First-principles data

Within PET-OMAD-S (machine-learned potential), Y2RuSi2 (space group P4/mbm) is found to have a lowest optical phonon at the zone centre (negative if imaginary) of 10.46 cm⁻¹.
Li2CdCl4 (space group Imma) was studied in DFT-HSE06, where its volume equals 21.8 Å³/atom.
Al3BP3Sb (space group Amm2) was studied in PET-OMat-S (machine-learned potential), where its volume equals 20.4 Å³/atom.
Interstitial H in TiSi2O6 (space group C2/c) (in the growth that favours it most) was studied in r2SCAN with HSE06 band edges (remark: further charges may be stable), where its formation energy with Fermi level at valence band top (charge +1) equals -2.41 eV and its formation energy with Fermi level at valence band top (charge -1) equals 7.01 eV.
Within DFT-r2SCAN, a (001)-oriented surface of orthorhombic Ac2MnO5 (space group Pnma) is found to have a surface energy of 0.77 J/m2.
Zr2Ni2GaBi (space group I-42d) (at 300 K) was studied in DFT-r2SCAN, where its median free path (heat carriers) equals 57 nm, its median speed (heat carriers) equals 2.7 km/s and its median lifetime (heat carriers) equals 19 ps.
trigonal Cs3SrCd2Br9 (space group P-3m1) was studied in r2SCAN+rVV10 shifted to the HSE06 gap, where its refractive index at long wavelengths equals 1.82, its electronic permittivity equals 3.32, its refractive index at 589 nm equals 1.87, its birefringence at long wavelengths equals 0.003, its birefringence at 589 nm equals 0.005 and its Abbe number equals 24.
AgCdAlTe3 (space group C2221) (bands: hse06, direction: fastest, kelvin: 300, field: 20, length: 50) was studied in ensemble Monte Carlo (on r2SCAN's valleys corrected by HSE06), where its mean velocity of electrons over their first 50 nm at 20 kV/cm equals 1.34 10⁷ cm/s and its electron mobility along the field by Monte Carlo equals 1300 cm²/(V s).
Within r2SCAN+D4, V2O5 (space group C2/m) is found to have a calculated band gap of 2.03 eV. Experimentally, V2O5 (orthorhombic layered (Pmmn)) has an optical gap of 2.3 eV (single crystal, 300 K, transmission EELS).
Within DFT-HSE06, trigonal Cd4HgZnTe6 (space group P3m1) (+3% strain along [0001], no Poisson relaxation) is found to have a calculated band gap of 0.92 eV.
Within DFT-r2SCAN, orthorhombic Al2W3N6 (space group Cmcm) is found to have a volume of 10.5 Å³/atom.
Within r2SCAN+rVV10, monoclinic K2CdU2Se6 (space group C2/m) is found to have a site moments (U) of 2.03 μB.
Within DFT-r2SCAN, Co2Zn3Si (space group Fd-3m) is found to have a mean Bader charge (Co) of -0.50 e, a mean Bader charge (Zn) of 0.22 e and a mean Bader charge (Si) of 0.34 e.
orthorhombic La3SbO7 (space group Cmcm) was studied in DFT-r2SCAN, where its elastic constant (C11) equals 207 GPa, its elastic constant (C12) equals 97.9 GPa, its elastic constant (C13) equals 91.6 GPa, its elastic constant (C22) equals 240 GPa, its elastic constant (C23) equals 117 GPa and its elastic constant (C33) equals 263 GPa.
PaRuGa2 (space group P21/m) was studied in DFT-r2SCAN, where its interband ε2 (0.5 eV) equals 46, its interband ε2 (0.75 eV) equals 33, its interband ε2 (1 eV) equals 27, its interband ε2 (1.25 eV) equals 24, its interband ε2 (1.5 eV) equals 24 and its interband ε2 (2 eV) equals 28.
rhombohedral Na6TiCl8 (space group R-3m) was studied in r2SCAN+U, where its electrons per atom (filled shells, Ti 3d) equals 2.6, its band centre from the valence band top (filled shells, Ti 3d) equals -1.22 eV, its electrons per atom (filled shells, Cl 3p) equals 5.7 and its band centre from the valence band top (filled shells, Cl 3p) equals -4.11 eV.
Within r2SCAN+U, rhombohedral BaNiO3 (space group R-3m) is found to have a calculated least direct gap of 0.83 eV.
Within DFT-PBEsol, a Ca-for-Zr substitution in hexagonal ZrTe (space group P-6m2) (doped with 12.5% calcium) is found to have a density of states within about 0.4 eV of the Fermi level of 0.581 states/eV per atom.
Within r2SCAN+rVV10, Ba2SbAs2 (space group P4/mbm) is found to have an interband ε2 (0.5 eV) of 20, an interband ε2 (0.75 eV) of 21, an interband ε2 (1 eV) of 29, an interband ε2 (1.25 eV) of 18, an interband ε2 (1.5 eV) of 15 and an interband ε2 (2 eV) of 11.
Within r2SCAN with HSE06 band edges, CuTe on AlN(10-10) (remark: this method failed its lab check) is found to have an electron barrier of 3.08 eV and a hole barrier of 2.52 eV.
Within DFT-PBEsol, In2Hf2O7 (space group C2/m) (on the lattice of Ga2Hf2O7) is found to have a mean electron effective mass of 0.38 m_e.
Within r2SCAN+D3(BJ), Zn2SiF8 (space group C2/m) is found to have a mean electron effective mass of 0.52 m_e.
Within DFT-r2SCAN, tetragonal CaAuCuGe2 (space group I-4m2) is found to have a density of states within about 0.2 eV of the Fermi level of 0.295 states/eV per atom.
Within r2SCAN+rVV10, triclinic C16H20Cl2NiO10 (space group P-1) is found to have an elastic constant (C24) of 1.9 GPa, an elastic constant (C25) of 0.3 GPa, an elastic constant (C26) of 5.6 GPa, an elastic constant (C34) of 1.1 GPa, an elastic constant (C35) of -11.9 GPa and an elastic constant (C36) of 2.4 GPa.
monoclinic KMgCuS2 (space group P2/c) was studied in DFT-HSE06, where its calculated smallest direct gap equals 3.770 eV.
Within DFT-r2SCAN, Ta3SnC2 (space group P63/mmc) is found to have a colour CIELAB (L*) of 81, a colour CIELAB (a*) of 0.00, a colour CIELAB (b*) of 5 and a colour CIELAB (C*) of 5.
Within DFT-r2SCAN, Ni5Pt2 (space group C2/c) is found to have a sizes of spin moments (with spin-orbit coupling, Ni) of 0.86 μB, a sizes of spin moments (with spin-orbit coupling, Pt) of 0.35 μB and a net spin moment (with spin-orbit coupling) of 4.65 μB per formula unit.
tetragonal CdTe (space group I4/m) was studied in DFT-HSE06, where its calculated least direct gap equals 1.64 eV, its calculated band gap with spin-orbit coupling equals 1.45 eV and its calculated least direct gap with spin-orbit coupling equals 1.45 eV. Measurements on CdTe (zinc blende, F-43m) find a band gap of 1.5 eV. Measurements on CdTe (zincblende, F-43m) find a band gap of 1.56 eV (300 K).
tetragonal Ba2LaCu2TaO8 (space group P4/mmm) was studied in DFT-r2SCAN, where its net magnetic moment equals 0.00 μB/atom.
Within r2SCAN shifted to the HSE06 gap, K2IrBr2F4 (space group C2/m) is found to have a calculated onset above band gap of 0.15 eV, an onset of direct absorption at 10 per μm of 5.03 eV, a direct absorption at 589 nm of 0.69 per μm and an efficiency of an ideal solar cell 0.5 μm thick by direct absorption of 6.8 %.
tetragonal Sc5Ag (space group P4/mmm) was studied in DFT-r2SCAN, where its plasma frequency equals 2.91 eV, its rms Fermi velocity equals 3.00 ×10⁵ m/s, its resistivity times mean free path equals 18.6 ×10⁻¹⁶ Ω m², its lowest plasma frequency equals 1.73 eV, its highest plasma frequency equals 3.35 eV and its resistivity times mean free path along best axis equals 14.5 ×10⁻¹⁶ Ω m².
trigonal HfVS4 (space group P-3m1) was studied in PBEsol+DMFT, where its largest lasting moment of a d shell in the paramagnet equals 0.887 μB, its largest instantaneous moment of a d shell equals 1.910 μB and its mass enhancement of the quasiparticles equals 1.800.